Calculated properties

L12 Pt<sub>3</sub>Sc by PET-MAD-S 1.6 (machine-learned potential) -> cell volume per atom 15.8 Å3/atom [experiment: volume 15.45 Å³/atom (diffraction)]
LiMgMn<sub>2</sub>S<sub>4</sub> (P1, triclinic) by r²SCAN -> cell volume per atom 21.0 Å3/atom